First-principles data

Crystal; Symmetry; experiment; Functional; Result
BaCa3Se4; P63/mmc; -; r2SCAN+rVV10 shifted to the HSE06 gap; "refractive index at long wavelengths 2.25; electronic permittivity 5.08; refractive index at 589 nm 2.37; birefringence at long wavelengths 0.036; birefringence at 589 nm 0.055; Abbe number 14"
KGaUCl6; P-31c; -; r2SCAN+U shifted to the HSE06 gap; "refractive index at long wavelengths 1.72; electronic permittivity 2.96; refractive index at 589 nm 1.76; birefringence at long wavelengths 0.053; birefringence at 589 nm 0.063; Abbe number 26"
Cs3Tl(SO4)2; P-3m1; -; r2SCAN shifted to the HSE06 gap; "refractive index at long wavelengths 1.66; electronic permittivity 2.74; refractive index at 589 nm 1.67; birefringence at long wavelengths 0.007; birefringence at 589 nm 0.007; Abbe number 53"
C4H8N4; P21/c; -; r2SCAN+rVV10 shifted to the HSE06 gap; "refractive index at long wavelengths 1.66; electronic permittivity 2.75; refractive index at 589 nm 1.68; birefringence at long wavelengths 0.150; birefringence at 589 nm 0.160; Abbe number 47"
Sr2Cr2F10·H2O; Cmce; -; r2SCAN+U shifted to the HSE06 gap; "refractive index at long wavelengths 1.51; electronic permittivity 2.29; refractive index at 589 nm 1.52; birefringence at long wavelengths 0.017; birefringence at 589 nm 0.018; Abbe number 77"
Cu2NiBr8; P-1; -; r2SCAN+U+rVV10 shifted to the HSE06 gap; "refractive index at long wavelengths 2.56; electronic permittivity 6.54; refractive index at 589 nm 2.59; birefringence at long wavelengths 1.294; birefringence at 589 nm 1.488; onset of direct absorption at 1 per μm 1.68 eV"
Bi5O7F; P-1; -; r2SCAN+rVV10 shifted to the HSE06 gap; "refractive index at long wavelengths 2.26; electronic permittivity 5.12; refractive index at 589 nm 2.36; birefringence at long wavelengths 0.097; birefringence at 589 nm 0.116; Abbe number 18"
MgMoO4; Cmcm; MgMoO4 (C2/m): refractive index 1.82 (powder, at 589 nm, least principal value, grain immersion in white light); r2SCAN shifted to the HSE06 gap; "refractive index at long wavelengths 1.95; electronic permittivity 3.80; refractive index at 589 nm 1.99; birefringence at long wavelengths 0.042; birefringence at 589 nm 0.042; Abbe number 32"